Computed values

YbCl2 in Pbca was studied in HSEsol, where its theoretical direct band gap equals 3.39 eV.
Within HSE, GaHfCl5 in C2/c is found to have a theoretical direct band gap of 3.70 eV, a theoretical Eg (with SOC) of 3.50 eV and a theoretical SOC-corrected minimum direct gap of 3.63 eV.
SrIn2As2 in P63/mmc was studied in HSE, where its theoretical direct band gap equals 0.17 eV and its theoretical Eg (with SOC) equals 0.15 eV.
BaIn2ZrCl8 in P2/m was studied in HSE, where its theoretical direct band gap equals 2.83 eV and its theoretical Eg (with SOC) equals 2.65 eV.
Within HSE, Y3In3HfSe8 in R-3m is found to have a theoretical direct band gap of 0.63 eV, a theoretical Eg (with SOC) of 0.60 eV and a theoretical SOC-corrected minimum direct gap of 0.60 eV.
Within rVV10, PbVO2(SeO3)F in Pbca is found to have a theoretical direct band gap of 2.56 eV.
Rb3CdPu2O9 in Cm was studied in HSE, where its theoretical direct band gap equals 2.40 eV.
Within HSE, AlTiW2O8 in P-1 is found to have a theoretical direct band gap of 1.35 eV.
Within HSE, Zn2PtBr8 in C2/m is found to have a theoretical direct band gap of 2.38 eV, a theoretical Eg (with SOC) of 2.14 eV and a theoretical SOC-corrected minimum direct gap of 2.28 eV.
Sn3O4 in P42/mbc was studied in HSE, where its theoretical direct band gap equals 2.44 eV.
Measurements on KClO4 (Pnma) find a band gap of 6.0 eV (approximate value). Within HSE, barite-type KClO4 is found to have a theoretical direct band gap of 8.04 eV and a theoretical Eg (with SOC) of 8.00 eV.
BiGaTiS5 in P21/m was studied in r2SCAN+rVV10, where its theoretical direct band gap equals 0.79 eV.
Measurements on NaCl (Fm-3m) find a band gap of 9.0 eV. rock-salt NaCl in Fm-3m (on the r2SCAN structure) was studied in G0W0@HSE06, where its theoretical direct band gap equals 8.82 eV.
Na3Ca2UO6 in C2/m was studied in HSE, where its theoretical direct band gap equals 4.05 eV.
Within HSE, LiTlCl4 in P-42c is found to have a theoretical direct band gap of 3.61 eV, a theoretical Eg (with SOC) of 3.59 eV and a theoretical SOC-corrected minimum direct gap of 3.59 eV.
Within r2SCAN+rVV10, C16H18Cu4I4N6 in P-1 is found to have a theoretical direct band gap of 1.00 eV and a theoretical Eg (with SOC) of 0.95 eV.
ordered Cs0.25K0.75Br in Cmmm was studied in HSE, where its theoretical direct band gap equals 5.51 eV, its theoretical Eg (with SOC) equals 5.35 eV and its theoretical SOC-corrected minimum direct gap equals 5.35 eV.
CsCaVO4 in P21/m was studied in r²SCAN, where its theoretical direct band gap equals 4.46 eV.
Within HSE, K4Br3Cl in Cmmm is found to have a theoretical direct band gap of 5.75 eV, a theoretical Eg (with SOC) of 5.60 eV and a theoretical SOC-corrected minimum direct gap of 5.60 eV.
Within HSE, Fr2YbAgCl6 in Fm-3m is found to have a theoretical direct band gap of 2.61 eV.
As measured, NdVO4 (I41/amd) has an optical gap of 3.72 eV (zircon, single crystal, 298 K, direct, from Urbach-edge fit, optical absorption). Within CAM-B3LYP, NdVO4 in I41/amd (structure from r2SCAN relaxation) (remark: 4f levels left out) is found to have a theoretical direct band gap of 7.66 eV.
C8H5ClO3 in P21/c was studied in HSE, where its theoretical direct band gap equals 3.25 eV and its theoretical Eg (with SOC) equals 3.25 eV.
Within HSE, Zn4B6O12S in I-43m is found to have a theoretical direct band gap of 6.54 eV and a theoretical Eg (with SOC) of 6.53 eV.
RaSr2As2 in P-3m1 was studied in HSE, where its theoretical direct band gap equals 2.05 eV, its theoretical Eg (with SOC) equals 1.94 eV and its theoretical SOC-corrected minimum direct gap equals 2.01 eV.
LiFeV(PO4)2(OH)2 in P1 was studied in r2SCAN+U, where its theoretical direct band gap equals 1.57 eV.
cubic Pb2ScTaO6 in Fm-3m was studied in HSE, where its theoretical direct band gap equals 3.65 eV, its density ρ equals 9.13 g/cm^3 and its decomposition energy (negative if stable) equals 51 meV per atom.
Ba3InSb3 in Pnma was studied in HSE, where its theoretical direct band gap equals 0.63 eV, its theoretical Eg (with SOC) equals 0.44 eV and its theoretical SOC-corrected minimum direct gap equals 0.44 eV.
Within HSE, MgVCl4 in P2/m is found to have a theoretical direct band gap of 4.60 eV.
Within HSE, Pt2OS in P-4m2 is found to have a theoretical direct band gap of 1.45 eV, a theoretical Eg (with SOC) of 1.10 eV, a density ρ of 11.83 g/cm^3 and a decomposition energy (negative if stable) of 79 meV per atom.
Within HSE, LiGeSbTe3 in P3m1 is found to have a theoretical direct band gap of 1.23 eV, a theoretical Eg (with SOC) of 0.68 eV, a density ρ of 5.81 g/cm^3 and a decomposition energy (negative if stable) of 40 meV per atom.
Within r²SCAN, LaHoPdSe3 in P21/m (remark: 4f levels left out) is found to have a theoretical direct band gap of 0.25 eV.
ThPu2O6 in P-3m1 was studied in HSE, where its theoretical direct band gap equals 2.96 eV.